compound  symmetry  system  measured  functional  spectral weight on magnetic ions normalised to the total at the poorer edge of the DMFT energy gap, assigned 0 if there is no gap or a broad band sets it [%]  electronic heat capacity coefficient by DMFT [mJ/(mol K²)]
rhombohedral Ni3S2  -  -  Sommerfeld coefficient = 8.1 mJ/(mol K²) (at low temperatures, by heat-pulse calorimetry)  PBEsol+DMFT at 600 K with a fixed double counting  0.00  7.5
BaNiGe  Pnma, orthorhombic  -  -  PBEsol+DMFT at 600 K with a fixed double counting  0.00  6.18
ZrTiCu  I4mm  -  -  PBEsol+DMFT at 600 K with a fixed double counting  0.00  4.17
V2SiC  P63/mmc, hexagonal  -  -  PBEsol+DMFT at 600 K with a fixed double counting  0.00  6.48
Ti3C2S  P63/mmc  -  -  PBEsol+DMFT at 600 K with a fixed double counting  0.00  3.72
Sc2ZrCo  Pnma, orthorhombic  -  -  r2SCAN+DMFT at 600 K with a fixed double counting  0.00  9.56
Hf2TiN  Immm, orthorhombic  -  -  PBEsol+DMFT at 600 K with a fixed double counting  0.00  5.28
Co2Ge  Pnma, orthorhombic  -  -  r2SCAN+DMFT at 600 K with a fixed double counting  0.00  17.46
NiPtCu  I4mm  double counting: fixed, bands: r2scan, kelvin: 600  -  r2SCAN+DMFT at 600 K with a fixed double counting  0.00  19.2
eta-carbide Mo3Mn3C  -  double counting: fixed, bands: pbesol, kelvin: 600  -  PBEsol+DMFT at 600 K with a fixed double counting  0.00  30.8
YNiAl5  P4/mmm  -  -  r2SCAN+DMFT at 600 K with a fixed double counting  0.00  4.2
TiSb  P63/mmc, hexagonal  -  -  PBEsol+DMFT at 600 K with a fixed double counting  0.00  3.76
Mn3AlC  Pm-3m, cubic  double counting: fixed, bands: r2scan, kelvin: 600  -  r2SCAN+DMFT at 600 K with a fixed double counting  0.00  53.5
HfNi2B2  I4/mmm, tetragonal  -  -  PBEsol+DMFT at 600 K with a fixed double counting  0.00  6.30
Ti3GaN  Cmcm, orthorhombic  -  -  PBEsol+DMFT at 600 K with a fixed double counting  0.00  8.60
CoPb2  I4/mcm, tetragonal  -  -  PBEsol+DMFT at 600 K with a fixed double counting  0.00  13.26
Ti8C5  R-3m, rhombohedral  -  -  r2SCAN+DMFT at 600 K with a fixed double counting  0.00  6.9
Ti2Ni2In  P4/mbm  double counting: fixed, bands: pbesol, kelvin: 600  -  PBEsol+DMFT at 600 K with a fixed double counting  0.00  8.5
Ti6C5  C2/m, monoclinic  -  -  r2SCAN+DMFT at 600 K with a fixed double counting  0.00  6.9
Mn2Fe3Al4  P-3m1, trigonal  -  -  r2SCAN+DMFT at 600 K with a fixed double counting  0.00  132.48
YCoGe  P4/nmm, tetragonal  double counting: fixed, bands: pbesol, kelvin: 600  YCoGe (Pnma): Sommerfeld coefficient = 6.6 mJ/(mol K²) (below 10 K, from the specific heat, on a single crystal)  PBEsol+DMFT at 600 K with a fixed double counting  0.00  15.9
Ti2Co3RhSn2  Pn-3m, cubic  double counting: fixed, bands: pbesol, kelvin: 600  -  PBEsol+DMFT at 600 K with a fixed double counting  0.00  55.2
NiCoSe4  P21/c, monoclinic  double counting: fixed, bands: r2scan, kelvin: 600  -  r2SCAN+DMFT at 600 K with a fixed double counting  0.00  22.8
Mg2Co  Fm-3m  -  -  PBEsol+DMFT at 600 K with a fixed double counting  0.00  24.6